Simulation summary

Ge6S7 (space group Cmcm) by r2SCAN+D4 with independent particles and HSE06's gap => polarization-dependent absorption edge shift 1.20 eV, photovoltaic efficiency limit for an absorber thickness of 500 nm 28.5 %, IPA optical dielectric constant 7.02, linear absorption coefficient at a wavelength of 589 nm 11.10 per μm
C (space group Fd-3m), Na migration by the interstitial mechanism, diamond-cubic, charge +1 by hybrid DFT (HSE06) => migration energy (E_m) for three-dimensional transport 2.10 eV
Ca2NiSn2 (space group Pmmn) by DFT (r2SCAN) => EFG V_zz (Ni) 2.45 ×10²¹ V/m², electric field gradient asymmetry η at the nickel nucleus 0.54, Ni quadrupolar coupling constant C_Q (absolute value) 9.60 MHz, highest ν_NQR(Ni) 5.03 MHz
Ir4Ge5 (space group P-4c2, No. 116), (104) surface, top layer 2 Ge, then Ge, from the bulk band edges by DFT (r2SCAN) => surface ionization energy 4.6 eV
CoAl6Ge2 (space group P-62m, No. 189) by DFT (r2SCAN) => T_c (μ* = 0.10) 0.18 K, T_c (μ* = 0.16) 0.00 K
Fr3MoF8 (space group I-42m, No. 121) by r2SCAN+U => mean Fr Bader volume 39.9 Å³, mean Mo Bader volume 8.5 Å³, mean F Bader volume 14.3 Å³
Cu2InGaS4 (space group I-4), Cu migration by the interstitial mechanism, charge: 1, path: the easiest by HSE06 on a learned potential's paths => activation energy for migration 0.11 eV
xenotime-type DyAsO4 by DFT (r2SCAN) => average volume per atom 13 A^3/atom; vs expt.: volume = 13.10 Å³/atom (diffraction)
Zr2Ni2Si3 (space group Cmcm, No. 63) by DFT (r2SCAN) => 44 component of the elastic stiffness tensor in Voigt notation 101 GPa, 55 component of the elastic stiffness tensor in Voigt notation 130 GPa, 66 component of the elastic stiffness tensor in Voigt notation 94.0 GPa
PdPt (space group I41/amd, No. 141) by DFT (r2SCAN) => imaginary part of the interband dielectric function at 0.5 eV 183, imaginary part of the interband dielectric function at 0.75 eV 78, imaginary part of the interband dielectric function at 1 eV 49, imaginary part of the interband dielectric function at 1.25 eV 38, imaginary part of the interband dielectric function at 1.5 eV 31, imaginary part of the interband dielectric function at 2 eV 20
SrAu4Sn (space group C2/m, No. 12), 119Sn Mössbauer spectrum by DFT (r2SCAN) => Sn IS vs. CaSnO3 or SnO2 2.11 mm/s, quadrupolar splitting for Sn 0.51 mm/s, EFG V_zz (Sn) -5.63 ×10²¹ V/m², electric field gradient asymmetry η at the tin nucleus 0.72
Li4SrCaSi2O8 (space group Pbcm, No. 57) by r2SCAN shifted to the HSE06 gap => photon energy at which the direct absorption coefficient reaches 1 μm⁻¹ 7.31 eV, calculated absorption onset energy minus bandgap 0.58 eV, photon energy at which the direct absorption coefficient reaches 10 μm⁻¹ 7.98 eV, α_dir(589 nm) 0.00 per μm, η_max of an ideal 0.5 μm thick solar cell (direct transitions only) 0.0 %
orthorhombic BiMnO3 by r2SCAN + spin-orbit coupling => orbital magnetic moment of manganese with spins along c -0.016 μ_B, μ_orb of Mn (spins ∥ b) -0.013 μ_B
Ca2ThN2 (space group R-3m, No. 166) by r2SCAN+rVV10 => lowest plasma energy ħω_p over all polarisations 1.69 eV, ratio of the second-largest to the largest principal plasma energy 1, solar absorptance of a flat surface 61 %, visible light transmission (VLT) at 10 nm film thickness 82 %, plasmonic figure of merit −ε′/ε″ at 1064 nm 0.87, reflectance (1064 nm) 63 %
Y2Ni4ZnSi3 (space group P-4m2, No. 115) by DFT (r2SCAN) => product of resistivity and electron mean free path along the least favourable axis 18.1 ×10⁻¹⁶ Ω m²
CoSbS (space group Pbca), at 600 K by DFT (r2SCAN) => frequency at 50% cumulative lattice thermal conductivity 68 cm-1, frequency at 90% cumulative lattice thermal conductivity 134 cm-1